Calculated properties

Q: What does r2SCAN+rVV10 give for CsZn2ScBr8 in R-3?
A: The zz component of the Cs electric-field-gradient tensor in its principal axis system is 5.13 ×10²¹ V/m², the cesium electric field gradient (EFG) asymmetry parameter is 0.00, the absolute value of the nuclear quadrupole coupling constant of cesium is 0.426 MHz, the highest Cs NQR frequency is 0.091 MHz, the zz component of the Zn electric-field-gradient tensor in its principal axis system is -3.99 ×10²¹ V/m² and the zinc electric field gradient (EFG) asymmetry parameter is 0.00.

Q: What does SevenNet-l3i5 (machine-learned potential) give for Ni5PdIn2 in I4/mmm?
A: The lowest zone-center optical phonon frequency (negative if imaginary) is 40.88 1/cm.

Q: What does PBEsol give for a (100)-oriented surface of SrPd2Bi in Pna21, orthorhombic (11.6 Å thick film)?
A: The density of electronic states g(E) within roughly 0.2 eV on either side of the Fermi level is 0.319 states/eV per atom.

Q: What does r2SCAN+U give for Rb2LiVCl6 in C2/m, monoclinic?
A: The G is 10.2 GPa, the modulus of elasticity in tension is 26.6 GPa, the Poisson ratio (ν) is 0.30, the mass per unit volume is 2.92 g/cc, the modulus of hydrostatic compression is 22.2 GPa and the universal elastic anisotropy index is 0.96.

Task: estimate the r2SCAN+rVV10 result for C14H14N2O6Sn in C2/c, monoclinic.
Answer: average volume per atom 10 Å³ per atom

Task: estimate the r2SCAN result for Zr3Pt in Pm-3n, cubic.
Answer: wavelength of the dip in reflectivity 430 nm and dip reflectance 58 %

Task: estimate the HSE06 + SOC result for BaAgAuSe2 in Cmme, orthorhombic.
Answer: intrinsic conductivity per unit relaxation time (σ/τ) at T = 600 K 3.1e-05 ×10¹⁸ per Ω m s and intrinsic conductivity per unit relaxation time (σ/τ) at T = 900 K 0.0034 ×10¹⁸ per Ω m s

Q: What does PET-OMat-S (machine-learned potential) give for PtCo4Pd in P2/m?
A: The arithmetic mean of the Voigt and Reuss shear moduli is 92.12 GPa, the polycrystalline Young's modulus (Hill) is 238.8 GPa, the polycrystalline Poisson's ratio ν (Hill average) is 0.296, the longitudinal acoustic velocity (polycrystalline average) is 5.205 km/s, the shear sound speed (polycrystalline) is 2.802 km/s and the Debye temperature from elastic wave velocities is 399.5 K.

Task: estimate the r2SCAN, for the best-conducting or the mean polarisation result for spinel LiTi2O4.
Answer: first plasmon energy Ep (best-conducting or mean polarisation) 1.57 eV

Q: What does r2SCAN with HSE06 band edges give for an Er_Zr center in NZP-type rubidium zirconium phosphate (in the growth regime where the defect forms most readily) (remark: further charges may be stable)?
A: The charge-state 0 formation energy (EF at the VB maximum) is 1.81 eV and the charge-state -1 formation energy (EF at the VB maximum) is 3.31 eV.

Task: estimate the r2SCAN result for ZnIrF6 in R-3, rhombohedral.
Answer: heat of formation -2.0 eV atom⁻¹

Q: What does r2SCAN give for CaZn2GaGe in Imm2, orthorhombic?
A: The stiffness coefficient c44 is 42.1 GPa, the stiffness coefficient c55 is 49.9 GPa and the stiffness coefficient c66 is 36.8 GPa.

Task: estimate the r2SCAN+U result for CaCrO(PO4) in C2/c, monoclinic (T = 300 K).
Answer: upper cut-off frequency enclosing 50% of the integrated spectral thermal conductivity κ(ω) for 100 nm grains 137 1/cm and upper cut-off frequency enclosing 90% of the integrated spectral thermal conductivity κ(ω) for 100 nm grains 528 1/cm

Q: What does r2SCAN+rVV10 give for Ca3AsCl3 in Pm-3m (at 600 K)?
A: The median free path ℓ of the phonons that carry heat is 8.1 nm, the median speed of heat-carrying phonons is 2.7 km/s and the median lifetime of heat-carrying phonons is 2.9 ps.

Task: estimate the PBEsol+DMFT result for TiWPt2Al4 in Pmm2 (-3% biaxial strain in the (001) plane).
Answer: maximum long-time d-shell magnetic moment in the paramagnetic phase 0.143 μB, largest instantaneous d-electron local moment 1.645 μB and mass enhancement factor 1.052

Task: estimate the r2SCAN+rVV10 result for K2AcPuTe4 in P2/m, monoclinic.
Answer: VB1–VB2 splitting in the spin channel of the VBM 0.02 eV

Task: estimate the r2SCAN+U+rVV10 result for CsTlWCl6 in P312.
Answer: net magnetization 0.0 μB/atom

Q: What does r2SCAN+U give for ZnFeCrO4 spinel in Imma, orthorhombic?
A: The average volume per atom is 11 Å³ per atom.

Q: What does r2SCAN+rVV10 give for La2Ir2Te in P63/mmc, hexagonal (remark: metallic, and in good metals electrons carry most of the heat)?
A: The K/μ is 2.81, the longitudinal sound velocity is 3.85 km/s, the speed of sound (transverse waves) is 1.89 km/s, the mean sound velocity vm is 2.12 km/s, the Debye temperature (ΘD) is 210 K and the minimum lattice thermal conductivity is 0.47 W/mK.

Q: What does r2SCAN give for Ti4NbN2 in R-3m, rhombohedral?
A: The heat of formation is -1.2 eV atom⁻¹.

Q: What does r2SCAN+U give for CrZrSnO6 in P42nm, tetragonal?
A: The Bader partial charge averaged over Cr sites is 2.13 e, the Bader partial charge averaged over Zr sites is 2.72 e, the Bader partial charge averaged over Sn sites is 2.59 e and the Bader partial charge averaged over O sites is -1.24 e.

Task: estimate the r2SCAN + SOC result for SrCaMg2Sn2 in P3m1, trigonal (remark: The undoped crystal's own electrons and holes change the coefficient by 10 μV/K or more up to 10²⁰ per cm³ at 300 K, up to 10²⁰ at 600 K and up to 10²⁰ at 900 K, and the second set's often at heavier doping and lower temperature too. Those values, of which some even have their sign reversed, hang on the overlap, and on giving electrons and holes the same relaxation time. r2SCAN can close a real gap. HSE06 gives these bands no gap).
Answer: intrinsic electrical conductivity in the a direction divided by the relaxation time at 300 K 33 ×10¹⁸ per Ω m s, intrinsic electrical conductivity in the a direction divided by the relaxation time at 600 K 36 ×10¹⁸ per Ω m s, intrinsic electrical conductivity in the a direction divided by the relaxation time at 900 K 41 ×10¹⁸ per Ω m s, c-axis electrical conductivity per relaxation time σ/τ of the undoped material at 300 K 26 ×10¹⁸ per Ω m s, c-axis electrical conductivity per relaxation time σ/τ of the undoped material at 600 K 28 ×10¹⁸ per Ω m s and c-axis electrical conductivity per relaxation time σ/τ of the undoped material at 900 K 30 ×10¹⁸ per Ω m s

Q: What does r2SCAN give for Ca2Zn in C2/m, monoclinic?
A: The zz component of the Zn electric-field-gradient tensor in its principal axis system is -4.28 ×10²¹ V/m², the zinc electric field gradient (EFG) asymmetry parameter is 0.53, the absolute value of the nuclear quadrupole coupling constant of zinc is 12.6 MHz and the highest Zn NQR frequency is 3.61 MHz.

Task: estimate the r2SCAN+U result for CaTiVO5 in C2/c (remark: elastically unstable).
Answer: stiffness coefficient c44 -7.9 GPa, stiffness coefficient c55 75.8 GPa, stiffness coefficient c66 4.1 GPa, stiffness coefficient c15 36.9 GPa, stiffness coefficient c25 0.1 GPa and stiffness coefficient c35 -11.2 GPa

Q: What does HSE06 give for cubic perovskite SrFeO3 in Pm-3m?
A: The maximum absolute site-projected moment within Fe spheres is 3.53 μB.
Experiment gives it an ordered moment of 2.7 μB (cubic perovskite, for Fe, 77 K, stoichiometric, helical order).

Q: What does r2SCAN+rVV10 give for cesium antimony bromide in P-3m1, trigonal?
A: The computed band gap Eg is 2.0 eV.
Experimentally, it has an optical gap of 2.52 eV (powder, absorption edge).

Q: What does r2SCAN+rVV10 give for Zr3TiS8 in R-3m, rhombohedral?
A: The mean Zr on-site force constant is 175 N/m, the mean Ti on-site force constant is 129 N/m and the mean S on-site force constant is 127 N/m.

Task: estimate the HSE06 result for Sr4Sn4O11 in P1, triclinic.
Answer: high-frequency dielectric constant 4.71, n 2.17, birefringence magnitude 0.144, reflectance R (hν < Eg) 0.136 and αe 35.5 Å³ per formula unit

Q: What does r2SCAN give for Sr2NiPt4Si3 in P-4m2, tetragonal?
A: The bulk modulus B0 is 130 GPa.

Task: estimate the HSE06, as a correction to r2SCAN result for a (010)-oriented surface of CaAlGeN3 in Cc, monoclinic.
Answer: surface IP (HSE06) 5.74 eV and surface EA (HSE06) 1.10 eV

Task: estimate the r2SCAN+U result for In2AlCrO6 in R3, rhombohedral (T = 300 K).
Answer: upper cut-off frequency enclosing 50% of the integrated spectral thermal conductivity κ(ω) for 100 nm grains 94 1/cm and upper cut-off frequency enclosing 90% of the integrated spectral thermal conductivity κ(ω) for 100 nm grains 248 1/cm

Q: What does r2SCAN give for ZrTaRu2Si2 in Pm, monoclinic?
A: The heat of formation is -0.8 eV atom⁻¹.